## rhombohedral LiCoSe2 (space group R-3m, #166)
PET-OMAD-S (machine-learned potential) results
lowest Γ-point phonon frequency excluding acoustic modes (imaginary reported as negative): 154.6 1/cm
linear CTE α_avg (300 K): 24.25 10⁻⁶/K
overall Grueneisen parameter (T = 300 K): 1.670
constant-pressure heat capacity (Cp) at room temperature: 96.00 J/(mol K)
entropy at 298.15 K: 122.76 J/(mol K)

## Ga3N2As (space group I-4m2)
PBEsol results
lowest Γ-point phonon frequency excluding acoustic modes (imaginary reported as negative): 86.71 1/cm
linear CTE α_avg (300 K): 5.143 10⁻⁶/K
overall Grueneisen parameter (T = 300 K): 0.829
constant-pressure heat capacity (Cp) at room temperature: 123.96 J/(mol K)
entropy at 298.15 K: 143.10 J/(mol K)

## rutile osmium(IV) oxide (OsO2)
PET-OMAD-S (machine-learned potential) results
lowest Γ-point phonon frequency excluding acoustic modes (imaginary reported as negative): 155.2 1/cm
linear CTE α_avg (300 K): 2.361 10⁻⁶/K
overall Grueneisen parameter (T = 300 K): 0.700
constant-pressure heat capacity (Cp) at room temperature: 54.24 J/(mol K)
entropy at 298.15 K: 52.68 J/(mol K)
experiment: linear thermal expansion coefficient = 0 10⁻⁶/K (rutile, along c, 298 K), heat capacity = 13.646 cal/(mol K) (298 K), standard entropy = 12.4 cal/(mol K) (298 K)

## L21 ScNi2In
PET-OMAD-S (machine-learned potential) results
lowest Γ-point phonon frequency excluding acoustic modes (imaginary reported as negative): 118.2 1/cm
linear CTE α_avg (300 K): 13.93 10⁻⁶/K
overall Grueneisen parameter (T = 300 K): 2.011
constant-pressure heat capacity (Cp) at room temperature: 97.04 J/(mol K)
entropy at 298.15 K: 137.84 J/(mol K)

## TiAl3-type NbGa3
PET-OMAD-S (machine-learned potential) results
lowest Γ-point phonon frequency excluding acoustic modes (imaginary reported as negative): 94.03 1/cm
linear CTE α_avg (300 K): 16.04 10⁻⁶/K
α⊥c(300 K): 15.05 10⁻⁶/K
c-axis coefficient of thermal expansion (CTE) at room temperature: 18.03 10⁻⁶/K
overall Grueneisen parameter (T = 300 K): 2.311
constant-pressure heat capacity (Cp) at room temperature: 98.04 J/(mol K)

## trigonal CaGaGeH (space group P3m1, #156)
PBEsol results
lowest Γ-point phonon frequency excluding acoustic modes (imaginary reported as negative): 149.3 1/cm
linear CTE α_avg (300 K): 15.62 10⁻⁶/K
α⊥c(300 K): 11.26 10⁻⁶/K
c-axis coefficient of thermal expansion (CTE) at room temperature: 24.34 10⁻⁶/K
overall Grueneisen parameter (T = 300 K): 1.275
constant-pressure heat capacity (Cp) at room temperature: 79.00 J/(mol K)

## In3BSb4 (space group P-43m)
PBEsol results
lowest Γ-point phonon frequency excluding acoustic modes (imaginary reported as negative): 36.09 1/cm
linear CTE α_avg (300 K): 5.701 10⁻⁶/K
overall Grueneisen parameter (T = 300 K): 0.676
constant-pressure heat capacity (Cp) at room temperature: 187.68 J/(mol K)
entropy at 298.15 K: 318.72 J/(mol K)

## hexagonal trisodium arsenide (Na3As) (space group P63/mmc, #194)
PBEsol results
lowest Γ-point phonon frequency excluding acoustic modes (imaginary reported as negative): 57.75 1/cm
linear CTE α_avg (300 K): 29.46 10⁻⁶/K
α⊥c(300 K): 35.28 10⁻⁶/K
c-axis coefficient of thermal expansion (CTE) at room temperature: 17.83 10⁻⁶/K
overall Grueneisen parameter (T = 300 K): 1.301
constant-pressure heat capacity (Cp) at room temperature: 99.32 J/(mol K)
experiment: heat capacity = 97.769 J/(mol K) (single crystal, 298.15 K)

## γ-MoC (space group P-6m2)
PET-OMAD-S (machine-learned potential) results
lowest Γ-point phonon frequency excluding acoustic modes (imaginary reported as negative): 579.9 1/cm
linear CTE α_avg (300 K): 4.545 10⁻⁶/K
α⊥c(300 K): 4.321 10⁻⁶/K
c-axis coefficient of thermal expansion (CTE) at room temperature: 4.994 10⁻⁶/K
overall Grueneisen parameter (T = 300 K): 1.506
constant-pressure heat capacity (Cp) at room temperature: 35.72 J/(mol K)
experiment: MoC (hexagonal): linear thermal expansion coefficient = 5.76 10⁻⁶/K; MoC (phase not stated): heat capacity = 8.99 cal/(mol K) (298 K)

## CaMgSi2O6 (space group R-3)
PET-OMAD-S (machine-learned potential) results
lowest Γ-point phonon frequency excluding acoustic modes (imaginary reported as negative): 174.3 1/cm
linear CTE α_avg (300 K): 12.27 10⁻⁶/K
α⊥c(300 K): 8.586 10⁻⁶/K
c-axis coefficient of thermal expansion (CTE) at room temperature: 19.65 10⁻⁶/K
overall Grueneisen parameter (T = 300 K): 2.012
constant-pressure heat capacity (Cp) at room temperature: 168.7 J/(mol K)
experiment: CaMgSi2O6 (C2/c): linear thermal expansion coefficient = 7.2 10⁻⁶/K (300 K, powder X-ray diffraction), linear thermal expansion coefficient = 11.1 10⁻⁶/K (single crystal, 297 to 1273 K, high-temperature single-crystal X-ray diffraction), linear thermal expansion coefficient = 6.46 10⁻⁶/K (single crystal, along c, 297 to 1273 K, high-temperature single-crystal X-ray diffraction); CaMgSi2O6 (clinodiopside, C2/c): heat capacity = 167 J/(mol K) (298 K, from fit to calorimetric data); CaMgSi2O6 (clinopyroxene, C2/c): Grüneisen parameter = 1.06 (298 K)

## InAlN2 (space group R-3m)
PBEsol results
lowest Γ-point phonon frequency excluding acoustic modes (imaginary reported as negative): 184.9 1/cm
linear CTE α_avg (300 K): 9.308 10⁻⁶/K
α⊥c(300 K): 9.627 10⁻⁶/K
c-axis coefficient of thermal expansion (CTE) at room temperature: 8.671 10⁻⁶/K
overall Grueneisen parameter (T = 300 K): 1.953
constant-pressure heat capacity (Cp) at room temperature: 78.36 J/(mol K)

## Ga2InP3 (space group P3m1)
PBEsol results
lowest Γ-point phonon frequency excluding acoustic modes (imaginary reported as negative): 56.32 1/cm
linear CTE α_avg (300 K): 4.694 10⁻⁶/K
α⊥c(300 K): 4.893 10⁻⁶/K
c-axis coefficient of thermal expansion (CTE) at room temperature: 4.296 10⁻⁶/K
overall Grueneisen parameter (T = 300 K): 0.639
constant-pressure heat capacity (Cp) at room temperature: 133.20 J/(mol K)

## cubic TiNiSb (space group F-43m, #216)
PBEsol results
lowest Γ-point phonon frequency excluding acoustic modes (imaginary reported as negative): 214.0 1/cm
linear CTE α_avg (300 K): 9.701 10⁻⁶/K
overall Grueneisen parameter (T = 300 K): 1.714
constant-pressure heat capacity (Cp) at room temperature: 73.47 J/(mol K)
entropy at 298.15 K: 97.44 J/(mol K)

## LiCu2Si (space group Fm-3m)
PET-OMAD-S (machine-learned potential) results
lowest Γ-point phonon frequency excluding acoustic modes (imaginary reported as negative): 130.9 1/cm
linear CTE α_avg (300 K): 19.83 10⁻⁶/K
overall Grueneisen parameter (T = 300 K): 2.036
constant-pressure heat capacity (Cp) at room temperature: 90.52 J/(mol K)
entropy at 298.15 K: 111.12 J/(mol K)

## hexagonal hafnium diboride (HfB2), under an applied pressure of 5 GPa
PET-OMAD-S (machine-learned potential) results
lowest Γ-point phonon frequency excluding acoustic modes (imaginary reported as negative): 429.6 1/cm
linear CTE α_avg (300 K): 5.663 10⁻⁶/K
α⊥c(300 K): 3.953 10⁻⁶/K
c-axis coefficient of thermal expansion (CTE) at room temperature: 9.083 10⁻⁶/K
overall Grueneisen parameter (T = 300 K): 1.418
constant-pressure heat capacity (Cp) at room temperature: 49.77 J/(mol K)
experiment: HfB2 (P6/mmm) at ambient pressure: linear thermal expansion coefficient = 6.39 10⁻⁶/K (polycrystal, in the basal plane, 298 to 1023 K, high-temperature X-ray diffraction), linear thermal expansion coefficient = 6 10⁻⁶/K (along c, 300 K, high-temperature X-ray powder diffraction), heat capacity = 11.89 cal/(mol K) (293 K); HfB2 (hexagonal, P6/mmm) at ambient pressure: linear thermal expansion coefficient = 6.6 10⁻⁶/K

## GaAlP2 (space group P3m1)
PBEsol results
lowest Γ-point phonon frequency excluding acoustic modes (imaginary reported as negative): 85.70 1/cm
linear CTE α_avg (300 K): 3.635 10⁻⁶/K
α⊥c(300 K): 3.730 10⁻⁶/K
c-axis coefficient of thermal expansion (CTE) at room temperature: 3.445 10⁻⁶/K
overall Grueneisen parameter (T = 300 K): 0.537
constant-pressure heat capacity (Cp) at room temperature: 85.12 J/(mol K)

## tetragonal NiRuAl2 (space group P4/mmm, #123)
PBEsol results
lowest Γ-point phonon frequency excluding acoustic modes (imaginary reported as negative): 166.9 1/cm
linear CTE α_avg (300 K): 9.105 10⁻⁶/K
α⊥c(300 K): 9.468 10⁻⁶/K
c-axis coefficient of thermal expansion (CTE) at room temperature: 8.378 10⁻⁶/K
overall Grueneisen parameter (T = 300 K): 1.771
constant-pressure heat capacity (Cp) at room temperature: 90.52 J/(mol K)

## cubic LiCu2Ge (space group Fm-3m, #225)
PBEsol results
lowest Γ-point phonon frequency excluding acoustic modes (imaginary reported as negative): 127.5 1/cm
linear CTE α_avg (300 K): 20.73 10⁻⁶/K
overall Grueneisen parameter (T = 300 K): 2.114
constant-pressure heat capacity (Cp) at room temperature: 94.48 J/(mol K)
entropy at 298.15 K: 128.48 J/(mol K)

## Heusler HfPd2Al, under an applied pressure of 8 GPa
PBEsol results
lowest Γ-point phonon frequency excluding acoustic modes (imaginary reported as negative): 96.31 1/cm
linear CTE α_avg (300 K): 8.810 10⁻⁶/K
overall Grueneisen parameter (T = 300 K): 2.132
constant-pressure heat capacity (Cp) at room temperature: 97.80 J/(mol K)
entropy at 298.15 K: 155.60 J/(mol K)
experiment: HfPd2Al (cubic Heusler, Fm-3m) at ambient pressure: linear thermal expansion coefficient = 14 10⁻⁶/K (293 to 723 K, high-temperature powder x-ray diffraction)

## L21 TiPd2Al
PET-OMAD-S (machine-learned potential) results
lowest Γ-point phonon frequency excluding acoustic modes (imaginary reported as negative): 80.28 1/cm
linear CTE α_avg (300 K): 14.40 10⁻⁶/K
overall Grueneisen parameter (T = 300 K): 2.588
constant-pressure heat capacity (Cp) at room temperature: 97.00 J/(mol K)
entropy at 298.15 K: 147.16 J/(mol K)

## orthorhombic Cd2MgS3 (space group Imm2, #44)
PBEsol results
lowest Γ-point phonon frequency excluding acoustic modes (imaginary reported as negative): 54.27 1/cm
linear CTE α_avg (300 K): 3.732 10⁻⁶/K
overall Grueneisen parameter (T = 300 K): 0.430
constant-pressure heat capacity (Cp) at room temperature: 136.56 J/(mol K)
entropy at 298.15 K: 197.16 J/(mol K)

## antifluorite dimagnesium silicide (Mg2Si)
PET-OMAD-S (machine-learned potential) results
lowest Γ-point phonon frequency excluding acoustic modes (imaginary reported as negative): 256.1 1/cm
linear CTE α_avg (300 K): 13.54 10⁻⁶/K
overall Grueneisen parameter (T = 300 K): 1.193
constant-pressure heat capacity (Cp) at room temperature: 68.58 J/(mol K)
entropy at 298.15 K: 77.22 J/(mol K)
experiment: linear thermal expansion coefficient = 14.8 10⁻⁶/K (CaF2 type), Grüneisen parameter = 1.17 (polycrystal, 295 K, macroscopic value from thermal expansion and calorimetry), heat capacity = 68.01 J/(mol K) (300 K), standard entropy = 18 cal/(mol K) (298 K)

## AlB2-type TiB2 (space group P6/mmm)
PET-OMAD-S (machine-learned potential) results
lowest Γ-point phonon frequency excluding acoustic modes (imaginary reported as negative): 503.1 1/cm
linear CTE α_avg (300 K): 5.743 10⁻⁶/K
α⊥c(300 K): 2.286 10⁻⁶/K
c-axis coefficient of thermal expansion (CTE) at room temperature: 12.66 10⁻⁶/K
overall Grueneisen parameter (T = 300 K): 1.415
constant-pressure heat capacity (Cp) at room temperature: 44.46 J/(mol K)
experiment: linear thermal expansion coefficient = 8.28 10⁻⁶/K, linear thermal expansion coefficient = 5.9 10⁻⁶/K (in the basal plane, 300 K, high-temperature X-ray powder diffraction), linear thermal expansion coefficient = 8.6 10⁻⁶/K (hexagonal, along c, 298 to 1273 K), heat capacity = 10.57 cal/(mol K) (293 K)

## tetragonal GaAl2Sb2As (space group I-4m2, #119)
PBEsol results
lowest Γ-point phonon frequency excluding acoustic modes (imaginary reported as negative): 54.76 1/cm
linear CTE α_avg (300 K): 4.736 10⁻⁶/K
overall Grueneisen parameter (T = 300 K): 0.582
constant-pressure heat capacity (Cp) at room temperature: 138.06 J/(mol K)
entropy at 298.15 K: 200.40 J/(mol K)

## ferroelectric lithium metaniobate (LiNbO3), under an applied pressure of 8 GPa
PET-OMAD-S (machine-learned potential) results
lowest Γ-point phonon frequency excluding acoustic modes (imaginary reported as negative): 140.2 1/cm
linear CTE α_avg (300 K): 6.971 10⁻⁶/K
overall Grueneisen parameter (T = 300 K): 1.007
constant-pressure heat capacity (Cp) at room temperature: 92.85 J/(mol K)
entropy at 298.15 K: 81.70 J/(mol K)
experiment: LiNbO3 (R3c) at ambient pressure: linear thermal expansion coefficient = 11.1 10⁻⁶/K (polycrystal, 293 K), heat capacity = 96 J/(mol K) (single crystal, 298 K, near-stoichiometric composition); LiNbO3 (hexagonal, R3c) at ambient pressure: standard entropy = 85.4 J/(mol K) (298 K)

## hexagonal osmium diboride (OsB2) (space group P63/mmc, #194)
PBEsol results
lowest Γ-point phonon frequency excluding acoustic modes (imaginary reported as negative): 131.8 1/cm
linear CTE α_avg (300 K): 4.125 10⁻⁶/K
α⊥c(300 K): 4.057 10⁻⁶/K
c-axis coefficient of thermal expansion (CTE) at room temperature: 4.262 10⁻⁶/K
overall Grueneisen parameter (T = 300 K): 1.347
constant-pressure heat capacity (Cp) at room temperature: 48.99 J/(mol K)

## rhombohedral TlYTe2 (space group R-3m, #166)
PBEsol results
lowest Γ-point phonon frequency excluding acoustic modes (imaginary reported as negative): 47.73 1/cm
linear CTE α_avg (300 K): 17.97 10⁻⁶/K
α⊥c(300 K): 14.97 10⁻⁶/K
c-axis coefficient of thermal expansion (CTE) at room temperature: 23.97 10⁻⁶/K
overall Grueneisen parameter (T = 300 K): 1.561
constant-pressure heat capacity (Cp) at room temperature: 100.44 J/(mol K)

## hexagonal trilithium antimonide (Li3Sb) (space group P63/mmc, #194)
PBEsol results
lowest Γ-point phonon frequency excluding acoustic modes (imaginary reported as negative): 54.07 1/cm
linear CTE α_avg (300 K): 17.94 10⁻⁶/K
α⊥c(300 K): 20.90 10⁻⁶/K
c-axis coefficient of thermal expansion (CTE) at room temperature: 12.02 10⁻⁶/K
overall Grueneisen parameter (T = 300 K): 0.846
constant-pressure heat capacity (Cp) at room temperature: 89.04 J/(mol K)

## cubic barium metastannate (BaSnO3) (space group Pm-3m, #221), under an applied pressure of 5 GPa
PBE results
lowest Γ-point phonon frequency excluding acoustic modes (imaginary reported as negative): 126.4 1/cm
linear CTE α_avg (300 K): 8.813 10⁻⁶/K
overall Grueneisen parameter (T = 300 K): 1.753
constant-pressure heat capacity (Cp) at room temperature: 105.40 J/(mol K)
entropy at 298.15 K: 126.85 J/(mol K)
experiment: BaSnO3 (Pm-3m) at ambient pressure: linear thermal expansion coefficient = 9.3 10⁻⁶/K (ceramic, 300 to 1773 K, 95% dense, dilatometry)

## tetragonal Cd2ZnTe3 (space group I-4m2, #119)
PBEsol results
lowest Γ-point phonon frequency excluding acoustic modes (imaginary reported as negative): 37.26 1/cm
linear CTE α_avg (300 K): 6.259 10⁻⁶/K
overall Grueneisen parameter (T = 300 K): 0.657
constant-pressure heat capacity (Cp) at room temperature: 146.10 J/(mol K)
entropy at 298.15 K: 272.52 J/(mol K)

## rutile germanium(IV) oxide (GeO2), under an applied pressure of 4 GPa
PBEsol results
lowest Γ-point phonon frequency excluding acoustic modes (imaginary reported as negative): 144.5 1/cm
linear CTE α_avg (300 K): 4.668 10⁻⁶/K
α⊥c(300 K): 5.600 10⁻⁶/K
c-axis coefficient of thermal expansion (CTE) at room temperature: 2.806 10⁻⁶/K
overall Grueneisen parameter (T = 300 K): 1.123
constant-pressure heat capacity (Cp) at room temperature: 51.57 J/(mol K)
experiment: GeO2 (crII, P42/mnm) at ambient pressure: heat capacity = 50.166 J/(mol K) (298.15 K); GeO2 (rutile, P42/mnm) at ambient pressure: linear thermal expansion coefficient = 1.7 10⁻⁶/K (along c, 298 K), Grüneisen parameter = 1.166 (293 K, thermal, from Hill average bulk modulus, ultrasonic pulse); GeO2 (tetragonal, P42/mnm) at ambient pressure: linear thermal expansion coefficient = 4.51 10⁻⁶/K (300 K, directional average), linear thermal expansion coefficient = 7.01 10⁻⁶/K (in the basal plane, 300 K)

## AlB2-type YB2 (space group P6/mmm), at 12 GPa
PET-OMAD-S (machine-learned potential) results
lowest Γ-point phonon frequency excluding acoustic modes (imaginary reported as negative): 375.2 1/cm
linear CTE α_avg (300 K): 6.984 10⁻⁶/K
α⊥c(300 K): 3.913 10⁻⁶/K
c-axis coefficient of thermal expansion (CTE) at room temperature: 13.13 10⁻⁶/K
overall Grueneisen parameter (T = 300 K): 1.595
constant-pressure heat capacity (Cp) at room temperature: 51.72 J/(mol K)
experiment: YB2 (AlB2 type, P6/mmm) at ambient pressure: linear thermal expansion coefficient = 8.5 10⁻⁶/K (along c, 293 to 873 K); YB2 (P6/mmm) at ambient pressure: linear thermal expansion coefficient = 9.4 10⁻⁶/K (along a, 300 to 900 K), linear thermal expansion coefficient = 9.4 10⁻⁶/K (in the basal plane, 300 to 900 K)